First-principles data

Formula	Space group	Case	Theory	Remark	Cell volume per atom [A^3/atom]	expt.
β-TeI	C2/m	-	r²SCAN+rVV10	-	38.7	volume = 37.97 Å³/atom (diffraction)
monoclinic IrInFeS₅	#12	-	r²SCAN+rVV10	-	20.0	-
orthorhombic Cu₃AgRu₂	#38	under 3 GPa	HSE06	-	13.3	-
orthorhombic FeBiO₃	-	under 2 GPa	r²SCAN	not the ground state	12.0	FeBiO3 (R3c) at ambient pressure: volume = 12.36 Å³/atom (296 K, diffraction)
monoclinic Al₃GaN₃As	#8	-	LDA	-	13.0	-
monoclinic UCuTlTe₄	#11	-	r²SCAN+rVV10	-	29.9	-
tetragonal Bi₇AgO₈Cl₈	#99	-	HSE06+D3	-	17.9	-
triclinic C₈H₇BrO₂Ru	#2	-	r²SCAN+rVV10	-	11.6	volume = 12.71 Å³/atom (298 K, diffraction)